DFT results

compound & space group & method & result & experimental value \\
\hline
ordered Sc$_{0.25}$Al$_{0.75}$N & #160 & r2SCAN+D3(BJ) & static k value 9.4 & Sc0.25Al0.75N (alloy, wurtzite, P63mc): static permittivity = 22 (film, along c, 300 K, capacitance-voltage) \\
Sr2BiS4 & Pbam & r2SCAN+rVV10 & optical dielectric constant (real part, 633 nm) 3.5; ε$_2$ at 633 nm 1.0 & - \\